DFT results

According to r²SCAN+rVV10, amorphous Si0.74Y0.15Ge0.11O1.925 (remark: a learned potential made the glass) has a vibrational entropy at 300 K of 1.90 k_B per atom and a zero-point energy of 95.9 meV/atom.
At the r²SCAN+rVV10 level, Ba2PdZn (space group R3m) shows an energy above hull of 0.0 meV/atom, a cohesive energy of 3.07 eV/atom, a states at Fermi level of 0.57 per eV per atom, an unenhanced Sommerfeld coefficient of 5.40 mJ/(mol K²) and a density of 5.00 g/cm³.
According to PBEsol+DMFT, Mn4CoPdNi2 (space group Cmmm) (at 10 GPa) has an electronic heat capacity coefficient γ of 61.456 mJ/(mol K²).
According to r²SCAN, MgRhCuIn (space group Pmmm) has an energy above hull of 60 meV/atom, a cohesive energy of 3.69 eV/atom, a states at Fermi level of 0.42 per eV per atom, an unenhanced Sommerfeld coefficient of 4.00 mJ/(mol K²) and a density of 8.10 g/cm³.
According to r²SCAN, SrHfGe2O7 (space group C2) has a vibrational entropy (50 K) of 19 J/(mol K), a vibrational entropy (100 K) of 62 J/(mol K), a vibrational entropy (200 K) of 151 J/(mol K), a vibrational entropy (298 K) of 226 J/(mol K), a vibrational entropy (600 K) of 387 J/(mol K) and a vibrational entropy (1000 K) of 519 J/(mol K).
At the r²SCAN level, BaMgAlSn2 (space group I-4m2) shows an energy above hull of 51 meV/atom, a cohesive energy of 3.22 eV/atom, a states at Fermi level of 0.41 per eV per atom, an unenhanced Sommerfeld coefficient of 4.85 mJ/(mol K²), a density of 4.97 g/cm³ and a formation energy with spin-orbit coupling of -0.450 eV/atom.
According to r²SCAN, ZnGaSn2 (space group P4/mmm) has an energy above hull of 245 meV/atom, a cohesive energy of 2.46 eV/atom, a states at Fermi level of 0.43 per eV per atom, an unenhanced Sommerfeld coefficient of 4.04 mJ/(mol K²), a density of 7.02 g/cm³ and a formation energy with spin-orbit coupling of 0.249 eV/atom.
According to r²SCAN, Hf3NiIr2Ga2Al (space group Amm2) has an energy above hull of 4 meV/atom, a cohesive energy of 6.13 eV/atom, a states at Fermi level of 0.21 per eV per atom, an unenhanced Sommerfeld coefficient of 4.50 mJ/(mol K²), a density of 12.97 g/cm³ and a formation energy with spin-orbit coupling of -0.882 eV/atom.
According to r²SCAN, Nb4Mn2In5 (space group P2/m) has an energy above hull of 107 meV/atom, a cohesive energy of 4.02 eV/atom, a states at Fermi level of 0.43 per eV per atom, an unenhanced Sommerfeld coefficient of 11.1 mJ/(mol K²) and a density of 8.45 g/cm³.
At the PBEsol, quasi-harmonic to first order, at constant pressure, with the electrons' part, if any level, LaGe (space group Pnma) shows a heat capacity at constant pressure at 300 K by PBEsol of 50.4 J/(mol K).
According to r²SCAN, harmonic, at constant volume, La2SnSb (space group R-3m) has a harmonic heat capacity at 298 K by r2SCAN of 98.0 J/(mol K).
At the r²SCAN level, NiRhSn2 (space group Pmc2_1) shows an energy above hull of 46 meV/atom, a cohesive energy of 4.47 eV/atom, a states at Fermi level of 0.37 per eV per atom, an unenhanced Sommerfeld coefficient of 3.48 mJ/(mol K²), a density of 9.35 g/cm³ and a formation energy with spin-orbit coupling of -0.309 eV/atom.
At the r²SCAN level, Zr4Pd2In5 (space group P2/m) shows an energy above hull of 52 meV/atom, a cohesive energy of 4.42 eV/atom, a states at Fermi level of 0.47 per eV per atom, an unenhanced Sommerfeld coefficient of 12.2 mJ/(mol K²) and a density of 8.24 g/cm³.
At the PET-OMat, harmonic, on a structure that the potential relaxed and DFT didn't level, Sr3Mo2Al3 (space group Cmcm) shows a ratio of the lowest phonon gap's upper edge to its lower (1 if there is no gap) by a learned potential of 1, a zero-point energy by a learned potential of 30.7 meV per atom and a vibrational entropy at 298 K by a learned potential of 288.8 J/(mol K).
At the GGA-PBEsol level, AgInS2 (space group P3m1) shows an entropy at 298.15 K of 153.64 J/(mol K).
According to r²SCAN, Pd14InTe (space group P4/mmm) has an energy above hull of 22 meV/atom, a cohesive energy of 4.07 eV/atom, a states at Fermi level of 0.86 per eV per atom, an unenhanced Sommerfeld coefficient of 32.5 mJ/(mol K²), a density of 11.56 g/cm³ and a formation energy with spin-orbit coupling of -0.183 eV/atom.
At the r²SCAN level, La5CoSi2 (space group Pbam) shows an energy above hull of 0.0 meV/atom, a cohesive energy of 4.69 eV/atom, a states at Fermi level of 0.70 per eV per atom, an unenhanced Sommerfeld coefficient of 13.28 mJ/(mol K²) and a density of 5.98 g/cm³.
At the r²SCAN level, Sr5Cu (space group Cm) shows an energy above hull of 69 meV/atom, a cohesive energy of 2.10 eV/atom, a states at Fermi level of 0.63 per eV per atom, an unenhanced Sommerfeld coefficient of 8.94 mJ/(mol K²) and a density of 2.93 g/cm³.
According to r²SCAN, Zr5Sb3 (space group Pnma) has an energy above hull of 12 meV/atom, a cohesive energy of 5.29 eV/atom, a states at Fermi level of 0.58 per eV per atom, an unenhanced Sommerfeld coefficient of 10.88 mJ/(mol K²), a density of 7.48 g/cm³ and a formation energy with spin-orbit coupling of -0.779 eV/atom. In the lab, Zr5Sb3 (P63/mcm) shows a Sommerfeld coefficient of 24.08 mJ/(mol K²) (down to 0.4 K, from the heat capacity, on a polycrystal).
At the r²SCAN level, CaTi(SO4)3 (space group R3c) shows an isochoric heat capacity (50 K) of 53 J/(mol K), an isochoric heat capacity (100 K) of 122 J/(mol K), an isochoric heat capacity (200 K) of 212 J/(mol K), an isochoric heat capacity (298 K) of 272 J/(mol K), an isochoric heat capacity (600 K) of 360 J/(mol K) and an isochoric heat capacity (1000 K) of 398 J/(mol K).
At the r²SCAN level, CuGa2 with zinc occupying 1 out of 7 copper sites shows a volume change on forming from the elements of -7.94 %, a heat of formation of -0.0566 eV/atom and an energy above competing phases of 0.013 eV/atom.
At the r²SCAN level, La2NiAu2 (space group C2/m) shows an energy above hull of 30 meV/atom, a cohesive energy of 4.58 eV/atom, a states at Fermi level of 0.54 per eV per atom, an unenhanced Sommerfeld coefficient of 6.40 mJ/(mol K²), a density of 10.02 g/cm³ and a formation energy with spin-orbit coupling of -0.732 eV/atom.
At the r²SCAN level, Ti3B4 (space group Immm) shows an isochoric heat capacity (50 K) of 2.8 J/(mol K), an isochoric heat capacity (100 K) of 24.5 J/(mol K), an isochoric heat capacity (200 K) of 77.7 J/(mol K), an isochoric heat capacity (298 K) of 113.4 J/(mol K), an isochoric heat capacity (600 K) of 154.7 J/(mol K) and an isochoric heat capacity (1000 K) of 166.6 J/(mol K).
At the r²SCAN level, Zr3Cu (space group Imm2) shows an energy above hull of 63 meV/atom, a cohesive energy of 5.27 eV/atom, a states at Fermi level of 0.83 per eV per atom, an unenhanced Sommerfeld coefficient of 7.80 mJ/(mol K²) and a density of 6.89 g/cm³.